Calculated properties

## Ba2SrBi2 in P-3m1
r²SCAN+rVV10 results
⟨V_Bader⟩(Ba): 33.2 Å3
⟨V_Bader⟩(Sr): 24.9 Å3
⟨V_Bader⟩(Bi): 64.7 Å3

## orthorhombic La₂PtAl in Amm2
r2SCAN results
unscreened free-carrier plasma energy ħω_p: 3.02 eV
lowest principal unscreened plasma frequency: 2.62 eV
lowest-energy plasmon: 11.24 eV
plasmonic figure of merit −ε′/ε″ at 633 nm: 0.33
opaque-surface solar absorptance α_sol: 41 %
T_vis of a 10 nm film: 28 %

## tetragonal Nb₂Ni₃RhAl₆ in I4mm
SG4 results
DOS near E_F (about ±0.4 eV): 0.481 states/eV per atom

## rhombohedral Ag₆TeO₆ in R3̄
r2SCAN results
unit-cell edge length a: 10.27 Å
c lattice constant: 6.102 Å
crystallographic density D_x: 7.788 g/cm³
average nearest-neighbor distance: 2.052 Å

## HoAuIn in P-62m
r2SCAN results
real part of the relative permittivity at 633 nm: 0.82
imaginary part of the relative permittivity at 633 nm: 20

## tetragonal LaAgBiO in P4/nmm
r2SCAN results
ΔH_f: -1.75 eV atom⁻¹

## monoclinic Bi₂Te₂S in P2₁/m
r²SCAN+rVV10 results
elastic stiffness C46: 10.1 GPa

## tetragonal Ba₂Sc₂Ge₂O in I4/mmm
r²SCAN+rVV10 results
elastic stiffness C11: 120 GPa
elastic stiffness C12: 45.8 GPa
elastic stiffness C13: 14.5 GPa
elastic stiffness C33: 57.9 GPa
elastic stiffness C44: 21.5 GPa
elastic stiffness C66: 78.3 GPa

## tetragonal Pd₆GaTe in P4/mmm
r2SCAN results
bulk modulus: 159 GPa

## thortveitite-type Er₂Si₂O₇, absolute temperature 300 K
r2SCAN results
lattice thermal conductivity κ_L in the a direction: 10 W/(m·K)
κ_L along b: 6.4 W/(m·K)
κ_L along c: 8.4 W/(m·K)
expt.: thermal conductivity 4.6 W/(m K) (polycrystal, 295 K, steady-state thermoreflectance)

## monoclinic CaCdAl₈O₁₄ in C2, uniaxial [010] strain of +0.75%
r2SCAN results
lowest ω_opt(Γ) (< 0 if imaginary): 103.6 cm⁻¹
average high-frequency dielectric constant: 2.777
mean long-wavelength refractive index: 1.667

## cubic Nb₃Al₂C in P4₁32
r2SCAN results
total magnetic moment per atom: 0.00 μB/atom

## BaSrAs in P21/m
r²SCAN+rVV10 results
Ba 5d contribution to N(E_F) in states per eV per Ba atom: 0.32
Sr 4d contribution to N(E_F) in states per eV per Sr atom: 0.22
As 4s contribution to N(E_F) in states per eV per As atom: 0.007
As 4p contribution to N(E_F) in states per eV per As atom: 0.091

## orthorhombic CaBi₂TaO₈ in Cmmm
r2SCAN results
density of states at the Fermi energy: 0.15 per eV per atom

## orthorhombic LaCu₂In in Pmma
r2SCAN results
average QTAIM charge of La: 1.35 e
average QTAIM charge of Cu: -0.39 e
average QTAIM charge of In: -0.58 e

## cubic Ho₄CoCd in F4̄3m
r2SCAN results
remark: metallic, and in good metals electrons carry most of the heat
B/G ratio: 2.32
v_l: 3.23 km/s
v_t: 1.69 km/s
average sound speed v_avg: 1.89 km/s
characteristic Debye temperature Θ: 194 K
κ_min: 0.44 W/(m·K)

## Sb (0001)–ζ-Fe2N-structured W₂C (101) interface
r²SCAN+rVV10 results
work of separation (WoS): 1.58 J m-2
effective work of adhesion min(W_sep, 2γ_metal): 0.60 J m-2
contact angle (CA): 0 degrees
vertical distance across the interface: 2.23 Å

## amorphous As20Sb11Te69
r²SCAN+rVV10 results
remark: a learned potential made the glass; this method failed its lab check; its conductivities tend to be low
thermal conductivity at 600 K from Allen-Feldman theory: 0.141 W/(m·K)

## orthorhombic CdHgAsBr in Pmma, nanosheet, thickness 1 layer
rVV10 results
cleavage energy: 0.42 J m-2

## monoclinic Ba₂CaSnSe₄ in P2/m
r²SCAN+rVV10 results
calculated minimum direct energy gap: 2.06 eV
calculated band gap including spin-orbit coupling: 1.71 eV

## orthorhombic BaLa₂CuS₄ in Cmcm
r²SCAN+rVV10 results
⟨V_Bader⟩(Ba): 26.9 Å3
⟨V_Bader⟩(La): 21.6 Å3
⟨V_Bader⟩(Cu): 13.9 Å3
⟨V_Bader⟩(S): 29.0 Å3

## amorphous Si₀.₈₇Al₀.₁₃O₁.₇₆₆N₀.₁₁₃
r²SCAN+rVV10 results
remark: a learned potential made the glass; this method failed its lab check; its conductivities tend to be low
thermal conductivity at 100 K from Allen-Feldman theory: 0.450 W/(m·K)
thermal conductivity at 150 K from Allen-Feldman theory: 0.643 W/(m·K)
thermal conductivity at 200 K from Allen-Feldman theory: 0.780 W/(m·K)
thermal conductivity at 250 K from Allen-Feldman theory: 0.880 W/(m·K)
thermal conductivity at 400 K from Allen-Feldman theory: 1.06 W/(m·K)
thermal conductivity at 500 K from Allen-Feldman theory: 1.12 W/(m·K)

## rhombohedral CmCoH₆ in R3̄m
r2SCAN results
ΔE_hull: 0.0 meV atom⁻¹
atomisation energy per atom: 3.19 eV atom⁻¹
crystallographic density D_x: 8.38 g/cm³
total magnetization: 7 μB per formula unit
E_form (SOC): -0.369 eV atom⁻¹

## tetragonal Mg₂In₈Bi in P4/mmm
r2SCAN results
L* (CIELAB colour): 94
redness (a*): -1
b* (CIELAB color): 0.00
C*_ab: 1